{"formula": "Al3SbO7", "sg": "P-1", "xc": "r²SCAN", "volume [Å³ per atom]": 9.6}
{"formula": "beta-Si3N4", "case": "interstitial magnesium, in the growth regime where the defect forms most readily", "xc": "r2SCAN with HSE06 band edges", "remark": "further charges may be stable", "formation energy with Fermi level in mid gap [eV]": 3.12}
{"formula": "LiYNa2I5Br", "sg": "P1", "xc": "r²SCAN", "lowest optical phonon at the zone centre (negative if imaginary) [cm⁻¹]": 33.23}
{"formula": "PuWO6", "sg": "R-3", "xc": "r²SCAN", "volume [Å³ per atom]": 14.5}
{"formula": "ZnLaF5", "sg": "C2/c", "xc": "r²SCAN", "bulk modulus [GPa]": 82}
{"formula": "Nb2YSi2", "sg": "I4/mmm", "xc": "r²SCAN", "resistivity times mean free path along worst axis [×10⁻¹⁶ Ω m²]": 33.0}
{"formula": "AgTe2O5", "sg": "C2/c", "xc": "EV93", "density of states within about 0.4 eV of the Fermi level [states/eV per atom]": 0.252}
{"formula": "Bi4Pb7Se13", "sg": "C2/m", "xc": "LDA", "lattice constant a [Å]": 13.851, "lattice constant b [Å]": 4.168, "lattice constant c [Å]": 23.200, "cell angle β [degrees]": 96.74, "measured": "a = 13.991, b = 4.262, c = 23.432 Å (300 K, on the paper's own axes)"}
{"formula": "Mn5Cr(PO4)6", "sg": "P1", "xc": "HSE06", "calculated least direct gap [eV]": 2.09}
{"formula": "Al3Mn2", "sg": "P4132", "xc": "r²SCAN", "mean linear thermal expansion at 300 K [ppm/K]": 16.9, "mean linear thermal expansion from 300 to 1000 K [ppm/K]": 18.4, "fully quasi harmonic thermal expansion at 300 K [ppm/K]": 18.2, "electrons part of thermal expansion [ppm/K]": 0.1, "mean Gruneisen parameter at 300 K": 1.54, "thermal pressure at 300 K [MPa/K]": 4.1}
{"formula": "LiCa2Mg3", "sg": "R-3m", "xc": "r²SCAN", "net magnetic moment [μB per atom]": 0.00}
{"formula": "Ir3RhLa2P4", "sg": "P-4m2", "xc": "r²SCAN", "sizes of spin moments (with spin-orbit coupling, Rh) [μB]": 0.11, "net spin moment (with spin-orbit coupling) [μB per formula unit]": 0.19}
{"formula": "BaSr2CaAu", "sg": "P4/mmm", "xc": "r²SCAN", "resistivity times mean free path along worst axis [×10⁻¹⁶ Ω m²]": 31.9}
{"formula": "V2MgO2F6", "sg": "P1", "xc": "r2SCAN+U", "nearest neighbours (V–O) [Å]": 1.64, "nearest neighbours (V–F) [Å]": 1.89, "nearest neighbours (Mg–F) [Å]": 1.90}
{"formula": "ZnIrLa2", "sg": "Amm2", "xc": "r²SCAN", "calculated band gap with spin-orbit coupling [eV]": 0.00}
{"formula": "TaSe4At", "sg": "P-1", "xc": "r2SCAN+rVV10", "states at Fermi level with spin-orbit coupling [per eV per atom]": 0.41}
{"formula": "PtH2Br2", "sg": "Cmmm", "xc": "rVV10", "calculated band gap [eV]": 0.00}
{"formula": "Sc2Te3", "sg": "P-31c", "xc": "r2SCAN+rVV10", "bulk over shear modulus": 1.49, "longitudinal sound speed [km/s]": 3.90, "transverse sound speed [km/s]": 2.32, "mean sound speed [km/s]": 2.57, "Debye temperature [K]": 246, "minimum lattice thermal conductivity [W/(m K)]": 0.49}
{"formula": "InNi2Pt3", "sg": "P4/mmm", "xc": "HSE06", "remark": "doubtful", "formation energy [eV per atom]": -0.40}
{"formula": "CuNi4Ba2Si4", "sg": "C2/m", "xc": "r²SCAN", "plasma frequency [eV]": 3.42, "rms Fermi velocity [×10⁵ m/s]": 3.62, "resistivity times mean free path [×10⁻¹⁶ Ω m²]": 17.3, "lowest plasma frequency [eV]": 2.07, "highest plasma frequency [eV]": 4.61, "resistivity times mean free path along best axis [×10⁻¹⁶ Ω m²]": 10.2}
{"formula": "SiC", "sg": "P3m1", "case": "boron dopant on a carbon site (site 5 of 5), 1 out of 20", "xc": "r2SCAN+D3(BJ)-ATM", "remark": "doubtful: it includes the strain energy of another functional's geometry", "substitution energy [eV]": 2.38}
{"formula": "BeTe(001)–YGa2 interface", "xc": "r²SCAN", "interface energy [J/m²]": -0.01}
{"formula": "IrTlCs2I6", "sg": "Fm-3m", "xc": "r2SCAN shifted to the HSE06 gap + spin-orbit coupling", "direct absorption at 589 nm [per μm]": 3.3, "efficiency of an ideal solar cell 0.5 μm thick by direct absorption [%]": 22.9}
{"formula": "Cs2Ce2ScS6", "sg": "C2/m", "xc": "r2SCAN+rVV10", "quadrupole coupling size (Sc) [MHz]": 2.97, "highest NQR line (Sc) [MHz]": 0.569}
{"formula": "MnFeCrO4", "sg": "P4122", "xc": "r²SCAN", "Curie Weiss temperature [K]": -724}
{"formula": "Ta2Ge", "sg": "Pnma", "case": "(100)-oriented surface, film thickness 6.8 Å", "xc": "r2SCAN+SOC", "remark": "doubtful: it includes the strain energy of another functional's geometry", "surface energy [J/m²]": 3.06}
{"formula": "NiS2O6F2", "sg": "P-3", "xc": "r2SCAN+U", "volume [Å³ per atom]": 13.3}
{"formula": "Au6GeBi2", "sg": "P-3", "case": "magnesium dopant on a bismuth site, 1 out of 6", "xc": "HSE12s", "density of states within about 0.4 eV of the Fermi level [states/eV per atom]": 0.285}
{"formula": "Pd5SrGe2", "sg": "Immm", "xc": "r²SCAN", "root mean square Fermi speed [×10⁶ m/s]": 0.54, "coupling weighted logarithmic mean phonon energy [meV]": 11, "coupling weighted root mean square phonon energy [meV]": 14, "lambda times mean square phonon energy [meV²]": 74, "phonon energy below which half of lambda lies [meV]": 9.9, "highest phonon energy [meV]": 31}
{"formula": "InSc6YN8", "sg": "C2/m", "xc": "r2SCAN+rVV10", "calculated smallest direct gap [eV]": 0.778}
{"formula": "VZnSrF6", "sg": "P312", "xc": "r2SCAN+U", "vibrational free energy (50 K) [meV/atom]": 46, "vibrational free energy (100 K) [meV/atom]": 43, "vibrational free energy (200 K) [meV/atom]": 29, "vibrational free energy (298 K) [meV/atom]": 6, "vibrational free energy (600 K) [meV/atom]": -104, "vibrational free energy (1000 K) [meV/atom]": -309}
{"formula": "YAB (YAl3B4O12)", "case": "boron-site vacancy, at (0.56, 0, 0.5) on a 9e lattice site", "xc": "r2SCAN with HSE06 band edges", "remark": "further charges may be stable", "transition level above valence band (-2/-3) [eV]": 3.75, "transition level below conduction band (-2/-3) [eV]": 3.62}